Simulation summary

10H-SiC (P3m1) | GGA-PBE | density 3.13 g/cm³ | energy above competing phases 72 meV/atom | cohesive energy 6.34 eV/atom; vs lab value: SiC (4H, P63mc): density 3.21 g/cm³; SiC (F-43m): cohesive energy 6.48 eV per atom (with the zero-point energy taken out)
MnCs2Cl6 (Fm-3m, no. 225) | r2SCAN+rVV10 | volume 28.5 Å³/atom
NbNa2RbO4 (I-42m, no. 121) | DD-r2SCANH with spin-orbit coupling | computed band gap 7.75 eV
hexagonal CdS, at 4 GPa | GGA-PBEsol | change in volume -5.581 %
Li2Po (Fm-3m) | GGA-PBE | computed least direct gap 1.93 eV
RuFeSr2O4 (I4/mmm, no. 139) | r²SCAN | volume 14.0 Å³/atom
NbTaC2 (P4/mmm, no. 123) | PW91 (remark: doubtful: it includes the strain energy of another functional's geometry) | energy of mixing from TaC and NbC in the Fm-3m structure -3.208 meV/atom
GaMg2CaN3 (R3m, no. 160) | r²SCAN | density 3.70 g/cm³ | energy above competing phases 80 meV/atom | cohesive energy 4.06 eV/atom
rock-salt ScN | HSE | volume 11.3 Å³/atom; vs lab value: volume 11.46 Å³/atom (diffraction)
ZrHfN2 (P-6m2, no. 187) | r²SCAN | lowest optical phonon at the zone centre (negative if imaginary) 152.9 cm⁻¹ | resistivity from phonons at 300 K (in the basal plane) 37.64 μΩ cm | resistivity from phonons at 300 K (along c) 10.29 μΩ cm | electron-phonon coupling constant λ 0.425 | electrons' mean free path at 300 K 7.747 nm
MnLaSrO4 (I4mm, no. 107) | r2SCAN+U | density 6.07 g/cm³ | states at Fermi level 0.148 per eV per atom
CdCl2-type CdBr2 | PBE+D3(BJ) (remark: without LO-TO splitting) | top optical phonon 160 cm-1
BN (F-43m, no. 216) | mBJ | computed band gap 5.80 eV; vs lab value: band gap 6.4 eV (cubic)
TiSiS (P4/nmm) | r²SCAN | shear modulus 99 GPa | Young's modulus 239 GPa
Bi3CsS5 (Pnma, no. 62) | r2SCAN+rVV10 | lowest optical vibration at Γ 4 cm⁻¹ | highest vibration at Γ, with the longitudinal shift 301 cm⁻¹ | mean frequency of the polar vibrations 94 cm⁻¹
AlAuS2 (I-42d, no. 122) | HSE | computed band gap 1.91 eV
AlBP2 (R3m, no. 160) | GGA-PBEsol | lowest optical phonon at the zone centre (negative if imaginary) 128.5 cm⁻¹ | mean lattice thermal conductivity at 300 K 60.92 W/(m K) | lattice thermal conductivity across the c axis at 300 K 61.76 W/(m K) | lattice thermal conductivity along the c axis at 300 K 59.24 W/(m K) | mean lattice thermal conductivity at 300 K with a single isotope of each element 61.78 W/(m K)
BiNaF4 (R-3m, no. 166) | GGA-PBE | electronic permittivity 2.70 | lowest optical vibration at Γ 72 cm⁻¹ | highest vibration at Γ, with the longitudinal shift 428 cm⁻¹ | frequency of Na with the other atoms held 122 cm⁻¹
MoSc2B6 (P6/mmm, no. 191) | GGA-PBEsol | energy of formation -0.86 eV/atom
TlF3 (Pnma, no. 62) | r²SCAN | density 8.66 g/cm³ | energy above competing phases -833 meV/atom | cohesive energy 3.19 eV/atom; vs lab value: density 8.65 g/cm³ (orthorhombic)
AlCaB3O7 (Cmme, no. 67) | r²SCAN | net moment 0.00 μB/atom
fcc Al, uniaxial [001] strain of -2% | MEAM (force field) | volume 16.4 Å³/atom; vs lab value: unstrained Al (Fm-3m): volume 16.41 Å³/atom (diffraction)
AuNa5O3 (Cccm, no. 66) | HSE | computed band gap 1.81 eV
VTaN2 (Pmm2, no. 25) | PET-OMat-S (machine-learned potential) | bulk modulus 332 GPa